compound, symmetry, system, method, remark, result, experimental value
hexagonal ThCd2, P6/mmm, -, r2SCAN meta-GGA, -, calculated band gap with spin-orbit coupling 0.00 eV, -
ZrN(100) contact to 1L-PbI2, -, -, r²SCAN+rVV10, the sheet didn't stay whole, unrelaxed work of separation 1.795 J/m²; spacing 2.976 Å; work function of the contact 2.232 eV; change of vacuum level on adding the sheet 2.867 eV, -
rhombohedral Hf3N4, R-3m, -, r2SCAN meta-GGA, -, calculated band gap 1.45 eV, "Hf3N4 (I-43d): band gap 1.8 eV (at an unstated temperature, by x-ray absorption and emission)"
HgCd3O4, Pmmm, +3% uniaxial strain along [010], HSE06 hybrid DFT, -, calculated band gap 0.00 eV, -
monoclinic Ba2W3O10, C2/m, -, HSE06 hybrid DFT, -, calculated least direct gap 0.95 eV, -
monoclinic K3Cd2SbO6, C2/m, "Sb_Cd defect, in the growth that favours it most", r²SCAN with HSE06 band edges, further charges may be stable, formation energy with Fermi level at valence band top (charge +3) -5.09 eV; formation energy with Fermi level at valence band top (charge +2) -2.95 eV, -
orthorhombic KOCN, Ima2, -, PBE0, -, calculated least direct gap 7.08 eV; density 2.03 g/cm³; energy above competing phases 79 meV/atom, -
amorphous Fe58Nb16Si16B10, -, -, r2SCAN meta-GGA, a learned potential made the glass, density 7.17 g/cm³, -
triclinic C14H28N2O4, P-1, -, r²SCAN+rVV10, -, energy above hull 91 meV/atom; cohesive energy 4.38 eV/atom; density 1.26 g/cm³, -
Sr2(NO3)(OH)3, P-62m, interstitial O, r²SCAN with HSE06 band edges, -, transition level above valence band (+1/0) 1.06 eV; transition level below conduction band (+1/0) 3.68 eV; transition level above valence band (0/-2) 3.46 eV; transition level below conduction band (0/-2) 1.29 eV, -
ZnMnF4, P21/c, -, r²SCAN+U, -, "rms displacement at 298 K (F, a) 0.116 Å; rms displacement at 298 K (F, b) 0.122 Å; rms displacement at 298 K (F, c) 0.116 Å", -
tetragonal AgCu2AsTe4, I-42m, -, MACE-MPA-0 (machine-learned potential), without LO-TO splitting, highest zone-center phonon 177 cm-1, -
orthorhombic Li2Mg2(SO4)3, Pbcn, "V_Mg defect, in the growth that favours it most", r²SCAN with HSE06 band edges, -, formation energy with Fermi level at valence band top (charge +2) 3.29 eV; formation energy with Fermi level at valence band top (charge -1) 4.28 eV; formation energy with Fermi level at valence band top (charge -2) 7.45 eV, -
monoclinic Rb2UIBr5, Cm, -, r²SCAN+U shifted to the HSE06 gap, -, refractive index at 589 nm (along b) 1.80; refractive index at 589 nm (at 3° from c) 1.81; refractive index at 589 nm (nearly perpendicular to the bc plane) 1.84, -
tetragonal CuIn2PS2, I-4m2, -, HSE06 with spin–orbit coupling, -, undoped conductivity over relaxation time (600 K) 0.00035 ×10¹⁸ per Ω m s; undoped conductivity over relaxation time (900 K) 0.016 ×10¹⁸ per Ω m s, -
cubic Hf3GeO8, P-43m, valence-band holes, HSE06 with spin–orbit coupling, -, Seebeck coefficient at 900 K (doping 1e+18 per cm³) 911 μV/K; Seebeck coefficient at 900 K (doping 1e+19 per cm³) 712 μV/K; Seebeck coefficient at 900 K (doping 1e+20 per cm³) 514 μV/K; Seebeck coefficient at 900 K (doping 1e+21 per cm³) 314 μV/K, -